First-principles data

Q: What does r2SCAN+rVV10 give for C13H16O4S2 (P21)?
A: The energy above hull (E_hull) is 204 meV atom⁻¹, the crystal binding energy relative to isolated atoms is 4.67 eV atom⁻¹ and the mass density is 1.49 g/cm^3.

Q: What does r2SCAN give for Nb2Pd4Pt (C2/m)?
A: The stiffness matrix element C44 is 106 GPa, the stiffness matrix element C55 is 74.8 GPa, the stiffness matrix element C66 is 102 GPa, the stiffness matrix element C15 is -22.8 GPa, the stiffness matrix element C25 is 6.6 GPa and the stiffness matrix element C35 is 1.1 GPa.

Q: What does r2SCAN+U give for Ni2As2O7 (P1)?
A: The energy above hull (E_hull) is 25 meV atom⁻¹ and the mass density is 4.99 g/cm^3.

Q: What does r2SCAN+U give for MgCoSnO₄ (Imma)?
A: The phonon contribution to the Helmholtz free energy (T = 50 K) is 68 meV atom⁻¹, the phonon contribution to the Helmholtz free energy (T = 100 K) is 67 meV atom⁻¹, the phonon contribution to the Helmholtz free energy (T = 200 K) is 59 meV atom⁻¹, the phonon contribution to the Helmholtz free energy (T = 298 K) is 45 meV atom⁻¹, the phonon contribution to the Helmholtz free energy (T = 600 K) is -35 meV atom⁻¹ and the phonon contribution to the Helmholtz free energy (T = 1000 K) is -197 meV atom⁻¹.

Q: What does r2SCAN+rVV10 with HSE06 band edges give for the Au(110) (Fm3̄m)/BaTiO₃(110) (P4mm) interface, fit 2 (remark: this method failed a lab check: a barrier's change between two metals on one substrate)?
A: The Schottky barrier Φn is 0.504 eV and the Schottky barrier Φp is 2.78 eV.

Q: What does dielectric-dependent PBE0 give for a-Ti₀.₉Si₀.₁O₂ deposited on 4H-SiC (remark: a learned potential made the glass)?
A: The calculated band-gap energy of the gate insulator is 5.001 eV.

Q: What does r2SCAN+rVV10 give for the 119Sn Mössbauer spectrum of Y4SnGeTe2 (I-4m2)?
A: The tin isomer shift referenced to SnO₂ or CaSnO₃ is 1.89 mm/s, the QS(Sn) is 0.26 mm/s, the tin electric field gradient (Vzz) is -3.16 ×10²¹ V/m² and the η of the EFG at Sn is 0.00.

Q: What does r2SCAN give for Ag₂GeS₃ (Imm2)?
A: The mh* along a is 0.44 m_0, the mh* along c is 2.4 m_0 and the hole effective mass along the b axis is 3.4 m_0.

Task: estimate the r2SCAN+rVV10 result for TaNS (R3̄m).
Answer: ratio of bulk modulus to shear modulus 2.04, longitudinal sound velocity 3.71 km/s, shear sound velocity 2.02 km/s, vm 2.26 km/s, Debye temperature 269 K and theoretical minimum κL 0.69 W/(m·K)

Q: What does r2SCAN+rVV10 give for hydrogen at an interstitial site in ordered TaSb₀.₂₅As₀.₇₅ (Pmm2) (remark: in a cell of 16 atoms)?
A: The interstitial hydrogen binding energy is 0.19 eV and the excess volume of the cell with one added H atom over the pristine cell is 1.8 Å^3.

Q: What does r2SCAN give for the Ba₃Cu₂Ag₄ (100) surface (C2/m) (outermost layer Ba, subsurface Ag)?
A: The workfunction is 2.28 eV.

Task: estimate the MACE-MPA-0 (machine-learned potential) result for indium sesquioxide (C2/m).
Answer: V/N 13.7 Å³/atom
In experiments on In2O3 (R-3c), the volume is 12.61 Å³/atom (diffraction).